According to r²SCAN, Mg2CdBi2 in P3m1, #156 has a density of 6.81 g/cm³, an energy above competing phases of 18 meV/atom, a cohesive energy of 2.01 eV/atom and a states at Fermi level of 0.10 per eV per atom.
At the SevenNet-l3i5 (machine-learned potential) level, ZrNbC in R3m shows a formation energy of -0.6 eV per atom.
According to WC, Cd2SSe in P-4m2, #115 has a hole mass (harmonic mean over directions) of 0.178 m_e.
According to r2SCAN+rVV10, AgSnSbSe3 in P3m1, #156 has a calculated band gap of 0.0 eV.
At the PBEsol level, gallium(III) phosphide (GaP) (under biaxial strain of -1% in the (111) plane) (remark: without LO-TO splitting) shows a highest zone-center phonon frequency of 365 cm⁻¹. When unstrained GaP (F-43m) is measured, the highest zone-centre phonon is 364.2 cm⁻¹ (far-infrared ellipsometry).
At the PBE level, W2AgPt in Pmm2, #25 (at the lattice parameters of W2IrPt) shows a density of states within about 0.2 eV of the Fermi level of 0.521 states/eV per atom and a mean Fermi velocity of 3.937 10⁵ m/s.
At the HSE06 level, GaGeO2(PO4) in P1 shows a calculated least direct gap of 6.04 eV.
According to PBEsol, rock-salt calcium selenide (under 4 GPa pressure) (remark: without LO-TO splitting) has a highest zone-center phonon frequency of 209 cm⁻¹. In experiments on CaSe (Fm-3m) at ambient pressure, the highest zone-centre phonon is 168 cm⁻¹ (single crystal, infrared reflection).
According to r²SCAN, Heusler Fe2TiSn has a density of 8.01 g/cm³, an energy above competing phases of 69 meV/atom, a cohesive energy of 4.43 eV/atom and a states at Fermi level of 0.55 per eV per atom.
At the r²SCAN level, potassium fluoroselenite (KSeO2F) in Pc, #7 shows a net magnetic moment of 0.0 μB per atom.
According to r2SCAN+rVV10, TaNCl in P21/m, #11 has a calculated band gap of 0.0 eV.
According to PET-OMAD-S (machine-learned potential), Pb3CGe2 in I-4m2, #119 has a lowest optical phonon at the zone centre (negative if imaginary) of 26.13 cm⁻¹.
At the PBEsol level, AuGa2 in Fm-3m (at 10 GPa) shows a lowest optical phonon at the zone centre (negative if imaginary) of 170.9 cm⁻¹ and an electrons' mean free path at 300 K of 13.28 nm.
According to r²SCAN, sodium metasilicate (Na2SiO3) in Cmc21, #36 has a density of 2.65 g/cm³ and a cohesive energy of 5.11 eV/atom. Measurements on it find a density of 2.614 g/cm³.
At the r2SCAN level, a solid solution of 33 mol% GaAs in GaP, Be-doped at a level of 10^17.5 cm⁻³, after growth at 900 °C with anion share 0.5 shows a log10 of the holes per cm³ of 17.45, a log10 of the solubility per cm³ of 20.36 and a supersaturation of -1.23 eV.
According to r²SCAN, CsKO in Cmcm has a volume of 25 Å³ per atom.
According to r2SCAN+rVV10 with independent particles and G0W0's gap, at 1064 nm, NaReP2 in P63/mmc, #194 has a birefringence at 1064 nm, if that lies below the direct gap of 1.099 and a refractive index at 1064 nm, if that lies below the direct gap of 3.90.
According to r²SCAN, ZrCu2P2 in P-3m1, #164 has a volume of 15 Å³ per atom.
According to r²SCAN, CsAu2F7 in C2, #5 has a formation energy of -1.6 eV per atom.
According to PBEsol, wurtzite ZnO in P63mc (+0.8% biaxial strain in the (0001) plane) has a lowest optical phonon at the zone centre (negative if imaginary) of 95.15 cm⁻¹, a mean lattice thermal conductivity at 300 K of 47.49 W/(m K), a lattice thermal conductivity across the c axis at 300 K of 46.00 W/(m K), a lattice thermal conductivity along the c axis at 300 K of 50.47 W/(m K) and a mean lattice thermal conductivity at 300 K with a single isotope of each element of 52.38 W/(m K). Experimentally, unstrained ZnO (P63mc) has a thermal conductivity of 55 W/(m K) (along c, 295 K, time-domain thermoreflectance). Experimentally, unstrained ZnO (wurtzite, P63mc) has a thermal conductivity of 60 W/(m K) (300 K) and a thermal conductivity of 60 W/(m K) (in the basal plane).
According to PBEsol, PdAuGaSb in P3m1, #156 (at the lattice parameters of PdAuSnSb) has a density of states within about 0.2 eV of the Fermi level of 0.466 states/eV per atom, a mean Fermi velocity of 6.829 10⁵ m/s, a Drude plasma energy (mean over directions) of 5.632 eV, a Drude plasma energy (in the basal plane) of 5.954 eV, a Drude plasma energy (along c) of 4.924 eV and a resistivity times mean free path, ρλ (mean over directions) of 12.22 10⁻¹⁶ Ω m².
According to HSE06, Cd_Ga in InGaSe2 in P-3m1, #164 (doped at 1 in 8, biaxially strained by -1.2% in the (0001) plane) has a calculated gap between filled and empty levels of 0.000 eV.
According to PBEsol+DMFT at 600 K, MnSiO3 in P21/c (double counting: following, kelvin: 600) has a magnetic ions' share of the states at the poorer edge of the gap by DMFT, taken as 0 if there is no gap or a wide band sets it of 0.0 % and a mean lasting moment of the Mn atoms by DMFT of 4.9 μB.
At the PBEsol level, BaSrSn2P2 in P4mm, #99 shows a logarithmic mean energy of the phonons that couple of 8.1 meV, a London penetration depth without defects of 63 nm, a coherence length without defects of 625 nm, a spread of the superconducting gap over the Fermi surface of 79 % and a product of λ and the phonons' mean square energy of 76 meV².